First-principles data

When Fm-3m GeTe(110) on Pbam Ca2SnO4(010) is calculated with r²SCAN+rVV10 with HSE06 band edges, the valence offset (film less substrate) is 4.50 eV and the conduction offset (film less substrate) is 0.309 eV.
When BaMgBr<sub>4</sub> [I4<sub>1</sub>/a, #88] is calculated with r²SCAN+rVV10, the mean Bader basin volume (Ba) is 27.2 Å³, the mean Bader basin volume (Mg) is 6.5 Å³ and the mean Bader basin volume (Br) is 41.0 Å³.
We ran HSE06 on CoSb3 [Im-3] and found that its isotropic shear modulus is 69.6 GPa, its isotropic Young's modulus is 167 GPa, its isotropic Poisson's ratio is 0.203, its elastic constant C11 is 209 GPa, its elastic constant C12 is 36.7 GPa and its elastic constant C13 is 36.7 GPa. Experimentally, it has a shear modulus of 61 GPa (skutterudite, 298 K, 99% dense), a Young's modulus of 148 GPa (ultrasound and nanoindentation) and a Poisson's ratio of 0.2 (skutterudite, 298 K, 99% dense).
When WP<sub>4</sub>O<sub>12</sub> [C2/c, #15] is calculated with r²SCAN+U, the largest spin moment within a sphere is 0.92 μB.
When Y<sub>2</sub>Rh<sub>3</sub>CuSi<sub>4</sub> [P-4m2, #115] is calculated with r2SCAN, the colour CIELAB (L*) is 75, the colour CIELAB (a*) is 3, the colour CIELAB (b*) is 9 and the colour CIELAB (C*) is 10.
When β-AuSe is calculated with optB86b-vdW, the density is 9.89 g/cm³, the energy above competing phases is -24 meV/atom and the states at Fermi level is 0.13 per eV per atom.
When electrons as charge carriers in KSb(PO<sub>4</sub>)<sub>2</sub> [R-3, #148] is calculated with HSE06 + spin-orbit coupling, the Seebeck coefficient at 600 K (doping 1e+18 per cm³) is -580 μV/K, the Seebeck coefficient at 600 K (doping 1e+19 per cm³) is -383 μV/K, the Seebeck coefficient at 600 K (doping 1e+20 per cm³) is -195 μV/K and the Seebeck coefficient at 600 K (doping 1e+21 per cm³) is -47 μV/K.
We ran r²SCAN+rVV10 with HSE06 band edges on the Se vacancy (V<sub>Se</sub>) in SbSe<sub>2</sub> [C2/m, #12] (atomic position 4i: 0.39, 0, 0.93) (remark: further charges may be stable) and found that its transition level above valence band (0/-2) is 1.03 eV and its transition level below conduction band (0/-2) is 0.18 eV.
When Y<sub>2</sub>RhCu [P2<sub>1</sub>/m, #11] is calculated with r2SCAN, the absorption of a small sphere in water (400 to 700 nm) is 17 μm²/μm³ and the absorption of a small sphere in water (700 to 1350 nm) is 6.4 μm²/μm³.
We ran HSE06 on Zn2TeS [I-42d] and found that its volume is 24.1 Å³/atom.
When Ba<sub>2</sub>Rh<sub>3</sub>IrSn<sub>4</sub> [P-4m2, #115] is calculated with HSE06, the computed band gap is 0.00 eV.
When BaYPdSe<sub>3</sub> [P2<sub>1</sub>/m, #11] is calculated with r²SCAN+rVV10, the mean Bader basin volume (Ba) is 27.0 Å³, the mean Bader basin volume (Y) is 15.2 Å³, the mean Bader basin volume (Pd) is 19.2 Å³ and the mean Bader basin volume (Se) is 33.7 Å³.
When CdZnTe2 [R3m] is calculated with r²SCAN shifted to the HSE06 gap + spin-orbit coupling, the refractive index at 589 nm (across c) is 3.00 and the refractive index at 589 nm (along c) is 3.07.
We ran r2SCAN on LaCuP<sub>2</sub> [P4/nmm, #129] and found that its states at the Fermi level per eV per atom of its element (La 5d) is 0.18, its states at the Fermi level per eV per atom of its element (La 4f) is 0.062, its states at the Fermi level per eV per atom of its element (Cu 3d) is 0.14 and its states at the Fermi level per eV per atom of its element (P 3p) is 0.27.
We ran r²SCAN+rVV10 on C28H26CuN4O6 [P-1] and found that its volume is 9.2 Å³/atom.
When SrLa(BO3)2 [C2/c] is calculated with r2SCAN, the largest spin moment within a sphere is 0.15 μB and the best other order less best altermagnet is -6.7 meV per magnetic atom.
We ran r²SCAN with HSE06 band edges on Lu vacancy in zircon-type LuVO4 [I41/amd] (remark: further charges may be stable) and found that its transition level above valence band (-1/-2) is 1.78 eV, its transition level below conduction band (-1/-2) is 2.70 eV, its transition level above valence band (-2/-3) is 1.91 eV and its transition level below conduction band (-2/-3) is 2.57 eV.
When N vacancy in ZnGa2GeN4 [I-42m] (in equilibrium with the phases into which the crystal would decompose) is calculated with r²SCAN with HSE06 band edges, the formation energy with Fermi level in mid gap is 1.85 eV.
We ran BEEF-vdW on Mo<sub>5</sub>RuPtAl [Pmm2, #25] and found that its volume is 15.4 Å³/atom.
We ran r2SCAN on MoRh<sub>6</sub>Pt<sub>2</sub> [C2/m, #12] and found that its volume is 14.2 Å³/atom.
When Mo<sub>5</sub>Ge<sub>3</sub> [I4/mcm, #140] is calculated with r2SCAN, the bulk modulus is 231 GPa.
When AgC<sub>2</sub>S<sub>2</sub>O<sub>6</sub>F<sub>6</sub> [P-1, #2] is calculated with r²SCAN+D3(BJ), the formation energy is -1.37 eV/atom.
When C<sub>10</sub>H<sub>4</sub>Fe<sub>2</sub>O<sub>7</sub>S [P-1, #2] is calculated with r²SCAN+rVV10, the field gradient Vzz (S) is -10.5 ×10²¹ V/m², the field gradient's asymmetry (S) is 0.73, the quadrupole coupling size (S) is 17.6 MHz and the highest NQR line (S) is 9.56 MHz.
When Sr<sub>3</sub>MgCoO<sub>6</sub> [C2/c, #15] is calculated with r²SCAN+U, the field gradient Vzz (Mg) is -1.72 ×10²¹ V/m², the field gradient's asymmetry (Mg) is 0.06, the quadrupole coupling size (Mg) is 8.30 MHz, the highest NQR line (Mg) is 2.49 MHz, the field gradient Vzz (Co) is 13.0 ×10²¹ V/m² and the field gradient's asymmetry (Co) is 0.97.
When BeZnSn<sub>2</sub>As<sub>4</sub> [I-4, #82] is calculated with r²SCAN + spin-orbit coupling (remark: The undoped crystal's own electrons and holes change the coefficient by 10 μV/K or more up to 10¹⁸ per cm³ at 900 K, and the second set's often at heavier doping and lower temperature too. Those values hang on the gap, and on giving electrons and holes the same relaxation time. r2SCAN usually makes a gap too narrow. HSE06 gives these bands a gap of 1.09 eV), the undoped Seebeck coefficient with scattering by density of states (600 K) is -527 μV/K and the undoped Seebeck coefficient with scattering by density of states (900 K) is -321 μV/K.
We ran r²SCAN+rVV10 on Im-3m Fe(110) on P63/mmc BN(0001) (remark: this method failed a lab check: work of separation) and found that its work of separation is 0.649 J/m².
When Nb<sub>4</sub>PTe<sub>4</sub> [Pbam, #55] is calculated with r²SCAN+rVV10, the spin polarisation of the current, negative for the minority spin is 0.00 %, the root-mean-square Fermi velocity is 2.71 10⁵ m/s, the lowest plasma frequency of any direction is 0.62 eV, the resistivity times mean free path is 78.0 10⁻¹⁶ Ω m², the resistivity times mean free path, along the best axis is 38.7 10⁻¹⁶ Ω m² and the resistivity times mean free path, along the worst axis is 206.8 10⁻¹⁶ Ω m².
When matlockite-type BaClF is calculated with r2SCAN, the static dielectric constant is 8.3.
When Zn<sub>4</sub>S<sub>2</sub>SeTe [R3m, #160] is calculated with r2SCAN, the volume is 18.6 Å³/atom.
When GeIn<sub>4</sub>STe<sub>6</sub> [P-3m1, #164] (-3% (0001) biaxial strain) is calculated with r²SCAN+rVV10, the lattice constant a is 4.061 Å, the lattice constant c is 23.96 Å, the density is 6.452 g/cm³, the mean distance to the nearest neighbour is 2.855 Å, the shortest distance from Ge to its first shell of neighbours is 2.913 Å and the longest distance from Ge to its first shell of neighbours is 2.913 Å.
When Pnma Ni<sub>2</sub>Ge (100) on top of R-3m KLaO<sub>2</sub> (10-14) is calculated with r²SCAN+rVV10 (remark: this method failed a lab check: work of separation), the work of separation is 1.32 J/m².
When C<sub>16</sub>H<sub>12</sub>FNO<sub>3</sub> [P-1, #2] is calculated with r²SCAN+rVV10, the computed band gap is 2.64 eV.